orthorhombic Ag₂GeTeS₂ in Imm2 by r2SCAN+rVV10 -> dNN(Ge–S) 2.20 Å, dNN(Ag–S) 2.52 Å, dNN(Ge–Te) 2.66 Å
tetragonal Mn-Rh-Ga-Al compound Mn₂Rh₄GaAl in P4/mmm by r2SCAN meta-GGA -> average QTAIM charge of Mn 0.87 e, average QTAIM charge of Rh -1.05 e, average QTAIM charge of Ga 0.53 e, average QTAIM charge of Al 1.94 e
V11Fe in Immm by r2SCAN meta-GGA -> saturation magnetization 0.17 T, Fermi-level spin polarization -3 %
CaMg2N2 in P-3m1, (0001) surface, ending in Mg over N, from the bulk band edges by r2SCAN meta-GGA -> CBM depth below vacuum 0.4 eV
tetragonal Ba-Zn-Sn compound BaZn₂Sn₂ in P4/nmm by r2SCAN meta-GGA -> atomic volume 26 Å3/atom; vs measured: volume = 24.92 Å³/atom (diffraction)
sapphire (Al₂O₃), F-vacancy pair (F_O–V_O) by PBE0 (remark: F_O–v_O(-2) has rearranged away from the named sites) -> charge-state transition level (−1/−2) referenced to the VBM 8.33 eV
orthorhombic KBa₂O (potassium barium oxide) in Cmme by r2SCAN+rVV10 -> average QTAIM charge of K 0.17 e, average QTAIM charge of Ba 0.65 e, average QTAIM charge of O -1.48 e
tetragonal CuZnHgBO₄ in I4̄ by DFT (PBEsol) -> calculated E_gap 0.0 eV